WC run on rock-salt SrTe (Fm-3m, #225), (111)-plane biaxial strain: +1.2% finished: computed direct band gap = 2.302 eV; vs experimental value: unstrained SrTe (Fm-3m): smallest direct gap 3.6 eV (optical spectroscopy)
GGA-PBE run on orthorhombic BaYInTe3 (barium yttrium indium telluride) (Imm2, #44) finished: computed direct band gap = 1.01 eV